{"formula": "double perovskite Ca2MnWO6", "experiment": "ordered moment 4.91 μB (for Mn, 1.9 K, neutron powder diffraction)", "xc": "r²SCAN+U", "maximum spin moment within an atomic sphere [μ_B]": 4.20, "energy of the most stable non-altermagnetic spin configuration with respect to the most stable altermagnetic one [meV per magnetic atom]": -2.1}
{"formula": "Mn3Fe2Nb(PO4)6", "sg": "P1, no. 1", "xc": "r²SCAN+U", "maximum spin moment within an atomic sphere [μ_B]": 3.45}
{"formula": "Ir-V-In compound Ir2VIn", "sg": "P4/mmm, no. 123", "xc": "r²SCAN", "maximum spin moment within an atomic sphere [μ_B]": 0.76}
{"formula": "Y4CO", "sg": "P2/m, no. 10", "xc": "r²SCAN+rVV10", "maximum spin moment within an atomic sphere [μ_B]": 0.09}
{"formula": "francium chromium fluoride (Fr2CrF5)", "sg": "P4/mmm, no. 123", "xc": "r²SCAN+U", "maximum spin moment within an atomic sphere [μ_B]": 2.39}
{"formula": "radium copper uranium sulfide (Ra2Cu2US5)", "sg": "C2/m, no. 12", "xc": "r²SCAN", "maximum spin moment within an atomic sphere [μ_B]": 1.94}
{"formula": "TiAl3-type VPd3", "xc": "r²SCAN", "maximum spin moment within an atomic sphere [μ_B]": 1.61}
{"formula": "barium iron nitride (Ba3FeN3)", "sg": "P6_3/m, no. 176", "xc": "r²SCAN", "maximum spin moment within an atomic sphere [μ_B]": 1.56}
{"formula": "BaCo(CO3)2", "sg": "P-1, no. 2", "xc": "r²SCAN+U", "maximum spin moment within an atomic sphere [μ_B]": 2.64}
{"formula": "bismuth nickel uranium oxide (BiNiUO6)", "sg": "P-3, no. 147", "xc": "r²SCAN+U", "maximum spin moment within an atomic sphere [μ_B]": 1.66}
{"formula": "CoNiZnGa", "sg": "F-43m", "xc": "r²SCAN", "maximum spin moment within an atomic sphere [μ_B]": 1.31}
{"formula": "CsUNpO6", "sg": "Imma", "xc": "r²SCAN+U", "maximum spin moment within an atomic sphere [μ_B]": 1.82, "energy of the most stable non-altermagnetic spin configuration with respect to the most stable altermagnetic one [meV per magnetic atom]": -0.3}
{"formula": "rubidium calcium copper fluoride (Rb3CaCu2F9)", "sg": "C2, no. 5", "xc": "r²SCAN+U", "maximum spin moment within an atomic sphere [μ_B]": 0.80, "energy of the most stable non-altermagnetic spin configuration with respect to the most stable altermagnetic one [meV per magnetic atom]": -2.2}
{"formula": "Nb-Fe-Cu compound Nb6FeCu", "sg": "I4/mmm, no. 139", "xc": "r²SCAN", "maximum spin moment within an atomic sphere [μ_B]": 2.39}
{"formula": "Cu2MnSnSeS3", "sg": "Cm, no. 8", "xc": "r²SCAN", "maximum spin moment within an atomic sphere [μ_B]": 4.16}
{"formula": "copper tin oxide (Cu6SnO8)", "sg": "Fm-3m, no. 225", "xc": "r²SCAN+U", "maximum spin moment within an atomic sphere [μ_B]": 0.62, "energy of the most stable non-altermagnetic spin configuration with respect to the most stable altermagnetic one [meV per magnetic atom]": -8.2}
{"formula": "copper chromium titanium sulfide (CuCrTiS4)", "sg": "Imma, no. 74", "xc": "r²SCAN", "maximum spin moment within an atomic sphere [μ_B]": 2.72, "energy of the most stable non-altermagnetic spin configuration with respect to the most stable altermagnetic one [meV per magnetic atom]": -26}
{"formula": "Fe-Ru-Ir compound FeRu3Ir4", "sg": "C2/m, no. 12", "xc": "r²SCAN", "maximum spin moment within an atomic sphere [μ_B]": 3.14}
{"formula": "strontium titanium iridium oxide (Sr4Ti3IrO12)", "sg": "P4/m, no. 83", "xc": "r²SCAN", "maximum spin moment within an atomic sphere [μ_B]": 0.37}
{"formula": "sodium magnesium molybdenum oxide (Na3Mg2MoO6)", "sg": "C2/m, no. 12", "xc": "r²SCAN+U", "maximum spin moment within an atomic sphere [μ_B]": 0.54}
{"formula": "strontium niobium molybdenum oxide (Sr2NbMoO6)", "sg": "C2/m, no. 12", "xc": "r²SCAN+U", "maximum spin moment within an atomic sphere [μ_B]": 1.63}
{"formula": "vanadium tin antimonide (V12Sn3Sb)", "sg": "Pmmm, no. 47", "xc": "r²SCAN", "maximum spin moment within an atomic sphere [μ_B]": 1.33, "energy of the most stable non-altermagnetic spin configuration with respect to the most stable altermagnetic one [meV per magnetic atom]": -1.3}
{"formula": "Hf2TiPtN", "sg": "P4/mmm", "xc": "r²SCAN", "maximum spin moment within an atomic sphere [μ_B]": 0.19}
{"formula": "Ba2UO3N", "sg": "Immm", "xc": "r²SCAN", "maximum spin moment within an atomic sphere [μ_B]": 0.93}
{"formula": "Ta6FeSn2", "sg": "P-62m", "xc": "r²SCAN", "maximum spin moment within an atomic sphere [μ_B]": 0.69}
{"formula": "Y-Pt-Bi compound Y7Pt2Bi2", "sg": "Imm2, no. 44", "xc": "r²SCAN", "maximum spin moment within an atomic sphere [μ_B]": 0.34}
{"formula": "manganese nickel rhodium arsenide (Mn3Ni2RhAs3)", "sg": "Amm2, no. 38", "xc": "r²SCAN", "maximum spin moment within an atomic sphere [μ_B]": 3.87}
{"formula": "lithium magnesium neptunium selenide (Li2MgNpSe4)", "sg": "P2/m, no. 10", "xc": "r²SCAN", "maximum spin moment within an atomic sphere [μ_B]": 3.05}
{"formula": "Tl2MgCoF6", "sg": "Fm-3m", "xc": "r²SCAN+U", "maximum spin moment within an atomic sphere [μ_B]": 2.68}
{"formula": "Ti-Mn-Pt-Ga compound TiMnPtGa", "sg": "F-43m, no. 216", "xc": "r²SCAN", "maximum spin moment within an atomic sphere [μ_B]": 3.47}
{"formula": "CsCo2F6", "sg": "I41/amd", "xc": "r²SCAN+U", "maximum spin moment within an atomic sphere [μ_B]": 2.92, "average spin splitting in the highest 1 eV of occupied states [eV]": 0.079, "mean spin-splitting energy over the first 1 eV of the unoccupied bands [eV]": 0.057, "highest degree of spin polarisation of an electric current [%]": 94}
{"formula": "Sc-Co-Cu compound Sc4CoCu2", "sg": "Cmmm, no. 65", "xc": "r²SCAN", "maximum spin moment within an atomic sphere [μ_B]": 1.17}